Computed values

Calculations on Rb2BaSnSb2 [Pmc2_1, orthorhombic] with r2SCAN+rVV10 yield a calculated energy band gap of 0.3 eV.
Measurements on Co2P (Pnma) find a volume of 10.92 Å³/atom (diffraction). With DFT-PBEsol, we obtain for Co2P [Fm-3m, cubic] a V/N of 11 Å3/atom.
Calculations on cotunnite-type SrH2 (at 300 kelvin) with DFT-r2SCAN yield a lattice thermal conductivity (κ_l) along [100] of 8.4 W/m·K, a κ_ph ∥ b of 9.5 W/m·K and a phonon thermal conductivity parallel to c of 8.4 W/m·K.
Calculations on holes in MgZnO2 [R-3m] with r2SCAN with spin–orbit coupling yield a peak relaxation-time-normalized power factor at 300 K of 47 ×10¹⁰ W/(m K² s), a peak relaxation-time-normalized power factor at 600 K of 110 ×10¹⁰ W/(m K² s) and a peak relaxation-time-normalized power factor at 900 K of 140 ×10¹⁰ W/(m K² s).